Calculations on MgCd2Te3 (space group P3m1) with PET-OMAD-S (machine-learned potential) yield a lowest ω_opt(Γ) (< 0 if imaginary) of 24.99 cm^-1, a direction-averaged CLTE at 300 K of 5.800 ×10⁻⁶ K⁻¹, a mean Gruneisen parameter ⟨γ⟩ (300 K) of 0.568, a constant-pressure heat capacity at 300 K of 144.90 J/(mol K) and an entropy at 298.15 K of 270.18 J/(mol K).
With PBEsol, we obtain for In3GaP4 (space group P-4m2) a lowest ω_opt(Γ) (< 0 if imaginary) of 57.35 cm^-1, a direction-averaged CLTE at 300 K of 4.710 ×10⁻⁶ K⁻¹, a mean Gruneisen parameter ⟨γ⟩ (300 K) of 0.638, a constant-pressure heat capacity at 300 K of 180.16 J/(mol K) and an entropy at 298.15 K of 247.20 J/(mol K).
Calculations on zirconium silicate (ZrSiO4) (space group I4_1/amd) with PBEsol yield a lowest ω_opt(Γ) (< 0 if imaginary) of 127.3 cm^-1, a direction-averaged CLTE at 300 K of 2.740 ×10⁻⁶ K⁻¹, a mean Gruneisen parameter ⟨γ⟩ (300 K) of 0.703, a constant-pressure heat capacity at 300 K of 100.98 J/(mol K) and an entropy at 298.15 K of 86.34 J/(mol K). When it is measured, the linear thermal expansion coefficient is 4.2 10⁻⁶/K (zircon, 293 to 1273 K), the Grüneisen parameter is 1.071 (zircon, 298 K), the heat capacity is 97.8 J/(mol K) (zircon, ceramic) and the standard entropy is 84 J/(mol K) (zircon, 298 K).
Calculations on MoPt (space group Pmma) with PET-OMAD-S (machine-learned potential) yield a lowest ω_opt(Γ) (< 0 if imaginary) of 95.74 cm^-1, a direction-averaged CLTE at 300 K of 6.588 ×10⁻⁶ K⁻¹, a mean Gruneisen parameter ⟨γ⟩ (300 K) of 2.152, a constant-pressure heat capacity at 300 K of 47.86 J/(mol K) and an entropy at 298.15 K of 65.50 J/(mol K).
With PET-OMAD-S (machine-learned potential), we obtain for SrPb (space group Cmcm) a lowest ω_opt(Γ) (< 0 if imaginary) of 35.54 cm^-1, a direction-averaged CLTE at 300 K of 21.75 ×10⁻⁶ K⁻¹, a mean Gruneisen parameter ⟨γ⟩ (300 K) of 1.529, a constant-pressure heat capacity at 300 K of 50.76 J/(mol K) and an entropy at 298.15 K of 105.40 J/(mol K).
Calculations on Ti2NbCN2 (space group I4mm) with PET-OMAD-S (machine-learned potential) yield a lowest ω_opt(Γ) (< 0 if imaginary) of 178.2 cm^-1, a direction-averaged CLTE at 300 K of 5.997 ×10⁻⁶ K⁻¹, a mean Gruneisen parameter ⟨γ⟩ (300 K) of 1.575, a constant-pressure heat capacity at 300 K of 110.82 J/(mol K) and an entropy at 298.15 K of 97.44 J/(mol K).
Calculations on InAl2P2As (space group I-4m2) with PBEsol yield a lowest ω_opt(Γ) (< 0 if imaginary) of 78.39 cm^-1, a mean electronic dielectric constant ε_∞ of 9.573, a direction-averaged CLTE at 300 K of 3.773 ×10⁻⁶ K⁻¹, a mean Gruneisen parameter ⟨γ⟩ (300 K) of 0.534, a constant-pressure heat capacity at 300 K of 131.16 J/(mol K) and an entropy at 298.15 K of 162.24 J/(mol K).
Calculations on LaIrSi3 (space group I4mm) with PET-OMAD-S (machine-learned potential) yield a lowest ω_opt(Γ) (< 0 if imaginary) of 102.5 cm^-1, a direction-averaged CLTE at 300 K of 12.02 ×10⁻⁶ K⁻¹, a mean Gruneisen parameter ⟨γ⟩ (300 K) of 2.079, a constant-pressure heat capacity at 300 K of 115.50 J/(mol K) and an entropy at 298.15 K of 151.40 J/(mol K). When it is measured, the heat capacity is 106 J/(mol K) (BaNiSn3-type tetragonal, ceramic, 300 K, relaxation calorimetry).
Calculations on LuCuS2 (space group P3m1) with PBEsol yield a lowest ω_opt(Γ) (< 0 if imaginary) of 87.07 cm^-1, a direction-averaged CLTE at 300 K of 11.93 ×10⁻⁶ K⁻¹, a CTE perpendicular to c at 300 K of 11.95 ×10⁻⁶ K⁻¹, a linear thermal expansion coefficient parallel to the c axis at 300 K of 11.89 ×10⁻⁶ K⁻¹, a mean Gruneisen parameter ⟨γ⟩ (300 K) of 1.572 and a constant-pressure heat capacity at 300 K of 93.44 J/(mol K).
With PET-OMAD-S (machine-learned potential), we obtain for NaZnAs (space group P4/nmm) a lowest ω_opt(Γ) (< 0 if imaginary) of 74.30 cm^-1, a direction-averaged CLTE at 300 K of 27.75 ×10⁻⁶ K⁻¹, a CTE perpendicular to c at 300 K of 31.90 ×10⁻⁶ K⁻¹, a linear thermal expansion coefficient parallel to the c axis at 300 K of 19.47 ×10⁻⁶ K⁻¹, a mean Gruneisen parameter ⟨γ⟩ (300 K) of 1.648 and a constant-pressure heat capacity at 300 K of 74.88 J/(mol K).
Calculations on hafnium oxysulfide (HfOS) (space group P2_13) with PET-OMAD-S (machine-learned potential) yield a lowest ω_opt(Γ) (< 0 if imaginary) of 100.9 cm^-1, a direction-averaged CLTE at 300 K of 6.397 ×10⁻⁶ K⁻¹, a mean Gruneisen parameter ⟨γ⟩ (300 K) of 1.214, a constant-pressure heat capacity at 300 K of 62.64 J/(mol K) and an entropy at 298.15 K of 70.32 J/(mol K).
Calculations on rutile-type osmium dioxide (OsO2) with PBEsol yield a lowest ω_opt(Γ) (< 0 if imaginary) of 153.2 cm^-1, a direction-averaged CLTE at 300 K of 2.349 ×10⁻⁶ K⁻¹, a mean Gruneisen parameter ⟨γ⟩ (300 K) of 0.757, a constant-pressure heat capacity at 300 K of 54.63 J/(mol K) and an entropy at 298.15 K of 52.17 J/(mol K). As measured, OsO2 (P42/mnm) has a linear thermal expansion coefficient of 0 10⁻⁶/K (rutile, along c, 298 K), a heat capacity of 57.09 J/(mol K) (tetragonal, 298 K) and a standard entropy of 12.4 cal/(mol K) (298 K).
Calculations on RuIr (space group P4/mmm) with PBEsol yield a lowest ω_opt(Γ) (< 0 if imaginary) of 158.1 cm^-1, a direction-averaged CLTE at 300 K of 6.439 ×10⁻⁶ K⁻¹, a CTE perpendicular to c at 300 K of 6.201 ×10⁻⁶ K⁻¹, a linear thermal expansion coefficient parallel to the c axis at 300 K of 6.915 ×10⁻⁶ K⁻¹, a mean Gruneisen parameter ⟨γ⟩ (300 K) of 2.445 and a constant-pressure heat capacity at 300 K of 49.14 J/(mol K).
With PET-OMAD-S (machine-learned potential), we obtain for VZn3 (space group Pm-3m) (at 8 GPa) a lowest ω_opt(Γ) (< 0 if imaginary) of 175.8 cm^-1, a direction-averaged CLTE at 300 K of 11.64 ×10⁻⁶ K⁻¹, a mean Gruneisen parameter ⟨γ⟩ (300 K) of 1.952, a constant-pressure heat capacity at 300 K of 94.00 J/(mol K) and an entropy at 298.15 K of 114.64 J/(mol K).
Calculations on CuNiAl2 (space group Fm-3m) with PET-OMAD-S (machine-learned potential) yield a lowest ω_opt(Γ) (< 0 if imaginary) of 129.4 cm^-1, a direction-averaged CLTE at 300 K of 16.99 ×10⁻⁶ K⁻¹, a mean Gruneisen parameter ⟨γ⟩ (300 K) of 2.326, a constant-pressure heat capacity at 300 K of 93.84 J/(mol K) and an entropy at 298.15 K of 116.28 J/(mol K).
With PET-OMAD-S (machine-learned potential), we obtain for ilmenite-type magnesium metastannate (MgSnO3) a lowest ω_opt(Γ) (< 0 if imaginary) of 148.8 cm^-1, a direction-averaged CLTE at 300 K of 7.802 ×10⁻⁶ K⁻¹, a mean Gruneisen parameter ⟨γ⟩ (300 K) of 1.226, a constant-pressure heat capacity at 300 K of 95.90 J/(mol K) and an entropy at 298.15 K of 84.70 J/(mol K).
With PET-OMAD-S (machine-learned potential), we obtain for A15 trivanadium silicide (V3Si) (space group Pm-3n) a lowest ω_opt(Γ) (< 0 if imaginary) of 188.2 cm^-1, a direction-averaged CLTE at 300 K of 8.454 ×10⁻⁶ K⁻¹, a mean Gruneisen parameter ⟨γ⟩ (300 K) of 1.627, a constant-pressure heat capacity at 300 K of 89.68 J/(mol K) and an entropy at 298.15 K of 93.84 J/(mol K). In the lab, V3Si (Pm-3n) shows a linear thermal expansion coefficient of 8 10⁻⁶/K (293 to 893 K), a heat capacity of 90.8 J/(mol K) (298.15 K) and a standard entropy of 101.46 J/(mol K) (298 K).
Calculations on chalcopyrite GaAlP2 with PBEsol yield a lowest ω_opt(Γ) (< 0 if imaginary) of 109.0 cm^-1, a direction-averaged CLTE at 300 K of 3.520 ×10⁻⁶ K⁻¹, a mean Gruneisen parameter ⟨γ⟩ (300 K) of 0.522, a constant-pressure heat capacity at 300 K of 85.04 J/(mol K) and an entropy at 298.15 K of 95.88 J/(mol K).
With PBEsol, we obtain for A-lanthanum oxide (La2O3) (at 4 GPa) a lowest ω_opt(Γ) (< 0 if imaginary) of 109.5 cm^-1, a direction-averaged CLTE at 300 K of 9.598 ×10⁻⁶ K⁻¹, a mean Gruneisen parameter ⟨γ⟩ (300 K) of 1.653, a constant-pressure heat capacity at 300 K of 107.90 J/(mol K) and an entropy at 298.15 K of 123.85 J/(mol K). As measured, La2O3 (P-3m1) at ambient pressure has a heat capacity of 108.8 J/(mol K) (298.15 K, evaluated compilation) and a standard entropy of 127.32 J/(mol K) (298 K). As measured, La2O3 (hexagonal, P-3m1) at ambient pressure has a linear thermal expansion coefficient of 11.9 10⁻⁶/K.
With PBEsol, we obtain for A15 V3Au a lowest ω_opt(Γ) (< 0 if imaginary) of 85.96 cm^-1, a direction-averaged CLTE at 300 K of 7.837 ×10⁻⁶ K⁻¹, a mean Gruneisen parameter ⟨γ⟩ (300 K) of 1.714, a constant-pressure heat capacity at 300 K of 98.48 J/(mol K) and an entropy at 298.15 K of 125.56 J/(mol K).
Calculations on Be5Pd (space group F-43m) with PBEsol yield a lowest ω_opt(Γ) (< 0 if imaginary) of 280.9 cm^-1, a direction-averaged CLTE at 300 K of 10.63 ×10⁻⁶ K⁻¹, a mean Gruneisen parameter ⟨γ⟩ (300 K) of 1.507, a constant-pressure heat capacity at 300 K of 104.94 J/(mol K) and an entropy at 298.15 K of 81.54 J/(mol K).
With PBEsol, we obtain for hexagonal niobium diboride (NbB2) a lowest ω_opt(Γ) (< 0 if imaginary) of 433.4 cm^-1, a direction-averaged CLTE at 300 K of 5.589 ×10⁻⁶ K⁻¹, a CTE perpendicular to c at 300 K of 3.205 ×10⁻⁶ K⁻¹, a linear thermal expansion coefficient parallel to the c axis at 300 K of 10.36 ×10⁻⁶ K⁻¹, a mean Gruneisen parameter ⟨γ⟩ (300 K) of 1.697 and a constant-pressure heat capacity at 300 K of 49.53 J/(mol K). In the lab, it shows a linear thermal expansion coefficient of 8 10⁻⁶/K (300 to 1300 K), a linear thermal expansion coefficient of 5.51 10⁻⁶/K (polycrystal, in the basal plane, 298 to 1023 K, high-temperature X-ray diffraction), a linear thermal expansion coefficient of 9.21 10⁻⁶/K (polycrystal, along c, 298 to 1023 K, high-temperature X-ray diffraction) and a heat capacity of 48 J/(mol K) (hexagonal).
Calculations on hcp yttrium (Y) with PET-OMAD-S (machine-learned potential) yield a lowest ω_opt(Γ) (< 0 if imaginary) of 94.02 cm^-1, a direction-averaged CLTE at 300 K of 6.593 ×10⁻⁶ K⁻¹, a mean Gruneisen parameter ⟨γ⟩ (300 K) of 0.551, a constant-pressure heat capacity at 300 K of 24.54 J/(mol K) and an entropy at 298.15 K of 44.93 J/(mol K). Experiment gives it a linear thermal expansion coefficient of 10.6 10⁻⁶/K (hcp, 298 K), a Grüneisen parameter of 1 (295 K, from tabulated expansion), a heat capacity of 26.5 J/(mol K) (α, 298 K) and a standard entropy of 44.4 J/(mol K) (298.15 K, evaluated compilation).
With PBE, we obtain for antifluorite lithium sulfide (Li2S) (at 10 GPa) a lowest ω_opt(Γ) (< 0 if imaginary) of 428.3 cm^-1, a direction-averaged CLTE at 300 K of 10.96 ×10⁻⁶ K⁻¹, a mean Gruneisen parameter ⟨γ⟩ (300 K) of 1.036, a constant-pressure heat capacity at 300 K of 58.20 J/(mol K) and an entropy at 298.15 K of 48.93 J/(mol K). In the lab, Li2S (Fm-3m) at ambient pressure shows a standard entropy of 61 J/(mol K) (298 K).
With PBEsol, we obtain for wurtzite ZnS (space group P63mc) (at 7.5 GPa) a lowest ω_opt(Γ) (< 0 if imaginary) of 59.32 cm^-1, a direction-averaged CLTE at 300 K of 2.632 ×10⁻⁶ K⁻¹, a CTE perpendicular to c at 300 K of 2.882 ×10⁻⁶ K⁻¹, a linear thermal expansion coefficient parallel to the c axis at 300 K of 2.131 ×10⁻⁶ K⁻¹, a mean Gruneisen parameter ⟨γ⟩ (300 K) of 0.423 and a constant-pressure heat capacity at 300 K of 43.94 J/(mol K). Experiment gives ZnS (phase not stated) at ambient pressure a Grüneisen parameter of 0.63 (298 K). Experiment gives ZnS (wurtzite 2H, P63mc) at ambient pressure a linear thermal expansion coefficient of 6.2 10⁻⁶/K (298 K, average coefficient). Experiment gives ZnS (zincblende, F-43m) at ambient pressure a heat capacity of 46.72 J/(mol K) (273 to 373 K).
Calculations on hexagonal diamond silicon (Si) with PBEsol yield a lowest ω_opt(Γ) (< 0 if imaginary) of 94.34 cm^-1, a CTE perpendicular to c at 300 K of 1.805 ×10⁻⁶ K⁻¹, a linear thermal expansion coefficient parallel to the c axis at 300 K of 2.205 ×10⁻⁶ K⁻¹, a mean Gruneisen parameter ⟨γ⟩ (300 K) of 0.329, a constant-pressure heat capacity at 300 K of 20.01 J/(mol K) and an entropy at 298.15 K of 19.86 J/(mol K). Experimentally, Si (Fd-3m) has a linear thermal expansion coefficient of 2.6 10⁻⁶/K (substrate) and a standard entropy of 18.8 J/(mol K) (298.15 K, evaluated compilation). Experimentally, Si (diamond, Fd-3m) has a Grüneisen parameter of 0.44 and a heat capacity of 20 J/(mol K) (300 K). Experimentally, Si (phase not stated) has a linear thermal expansion coefficient of 2.6 10⁻⁶/K (substrate, simulation input).
With PBEsol, we obtain for Na2O (space group Fm-3m) a lowest ω_opt(Γ) (< 0 if imaginary) of 238.4 cm^-1, a direction-averaged CLTE at 300 K of 27.01 ×10⁻⁶ K⁻¹, a mean Gruneisen parameter ⟨γ⟩ (300 K) of 1.508, a constant-pressure heat capacity at 300 K of 69.27 J/(mol K) and an entropy at 298.15 K of 75.24 J/(mol K). Experimentally, Na2O (Fm-3m) has a heat capacity of 69.1 J/(mol K) (298 K) and a standard entropy of 72.8 J/(mol K) (298 K).
Calculations on Ga2NP (space group P3m1) with PBEsol yield a lowest ω_opt(Γ) (< 0 if imaginary) of 88.93 cm^-1, a direction-averaged CLTE at 300 K of 6.224 ×10⁻⁶ K⁻¹, a CTE perpendicular to c at 300 K of 7.611 ×10⁻⁶ K⁻¹, a linear thermal expansion coefficient parallel to the c axis at 300 K of 3.450 ×10⁻⁶ K⁻¹, a mean Gruneisen parameter ⟨γ⟩ (300 K) of 0.934 and a constant-pressure heat capacity at 300 K of 83.16 J/(mol K).
Calculations on Ga2PSb (space group P3m1) with PET-OMAD-S (machine-learned potential) yield a lowest ω_opt(Γ) (< 0 if imaginary) of 51.88 cm^-1, a direction-averaged CLTE at 300 K of 6.434 ×10⁻⁶ K⁻¹, a CTE perpendicular to c at 300 K of 11.07 ×10⁻⁶ K⁻¹, a linear thermal expansion coefficient parallel to the c axis at 300 K of -2.830 ×10⁻⁶ K⁻¹, a mean Gruneisen parameter ⟨γ⟩ (300 K) of 0.735 and a constant-pressure heat capacity at 300 K of 92.68 J/(mol K).
With PBEsol, we obtain for K2HgO2 (space group I4/mmm) a lowest ω_opt(Γ) (< 0 if imaginary) of 80.73 cm^-1, a direction-averaged CLTE at 300 K of 27.92 ×10⁻⁶ K⁻¹, a CTE perpendicular to c at 300 K of 37.56 ×10⁻⁶ K⁻¹, a linear thermal expansion coefficient parallel to the c axis at 300 K of 8.632 ×10⁻⁶ K⁻¹, a mean Gruneisen parameter ⟨γ⟩ (300 K) of 1.425 and a constant-pressure heat capacity at 300 K of 115.80 J/(mol K).
Calculations on niobium diphosphide (NbP2) (space group C2/m) with PET-OMAD-S (machine-learned potential) yield a lowest ω_opt(Γ) (< 0 if imaginary) of 158.1 cm^-1, a direction-averaged CLTE at 300 K of 5.184 ×10⁻⁶ K⁻¹, a mean Gruneisen parameter ⟨γ⟩ (300 K) of 0.970, a constant-pressure heat capacity at 300 K of 65.34 J/(mol K) and an entropy at 298.15 K of 66.63 J/(mol K).
Calculations on AgNi2Sn (space group Fm-3m) with PET-OMAD-S (machine-learned potential) yield a lowest ω_opt(Γ) (< 0 if imaginary) of 151.9 cm^-1, a direction-averaged CLTE at 300 K of 14.84 ×10⁻⁶ K⁻¹, a mean Gruneisen parameter ⟨γ⟩ (300 K) of 2.380, a constant-pressure heat capacity at 300 K of 98.40 J/(mol K) and an entropy at 298.15 K of 147.56 J/(mol K).